Formula & Symmetry & System & Functional & Remark & Result & observed \\
\hline
2H-WS2 & - & - & r2SCAN+D4, averaged at 300 K & - & average hole effective mass 0.68 mₑ & WS2 (single-layer 2H, P63/mmc): hole mass = 0.45 m_e (monolayer, doped, 85 K, ARPES) \\
CuNi2TeO6 & P1, no. 1 & - & r2SCAN meta-GGA & - & calculated smallest valence-to-conduction band separation at the same k-point 0.63 eV & - \\
CdAl2SnO6 & P-3m1, no. 164 & +1.5% biaxial strain in the (0001) plane, other dimensions held & rev-vdW-DF2 & - & softest optical mode frequency at q = 0 (negative if unstable) 33.50 cm^-1 & - \\
Sc2Mg3Ni2 & Cmmm, no. 65 & - & r2SCAN meta-GGA & - & volumetric mass density 3.47 g/cc; formation energy ΔEcp relative to the most competing phases -8 meV/atom; energy of cohesion 3.49 eV per atom; D(EF) 0.49 per eV per atom & - \\
LiMgZr2 & R-3 & - & r2SCAN+rVV10 & - & net magnetization 0.0 μB/atom & - \\
orthorhombic PtSi & Pnma & (010) surface, 3.6 Å film & DFT (PBEsol) & doubtful & DOS near EF (about ±0.4 eV) 0.539 states/eV per atom & - \\
NaB3O5 & C2, no. 5 & - & r2SCAN+rVV10 & - & calculated smallest valence-to-conduction band separation at the same k-point 5.40 eV & - \\
FeScRu2O8 & P2/c, no. 13 & - & r2SCAN+U & - & volumetric mass density 5.55 g/cc; formation energy ΔEcp relative to the most competing phases -4 meV/atom & - \\
CaSm3Be & Pm-3m & - & the free ion's multiplets & - & μ_eff (free f ion, 300 K) 1.6 Bohr magnetons & - \\
PbSe & - & freestanding sheet & rVV10 & doubtful & IP 6.4 eV & - \\
Ta3VC3 & R3m & - & r2SCAN+rVV10 & - & formation energy per atom -0.7 eV per atom & - \\
CsCO2N4 & P-1, no. 2 & - & r2SCAN meta-GGA & - & cell volume per atom 15 Å3/atom & volume = 15.01 Å³/atom (153 K, diffraction) \\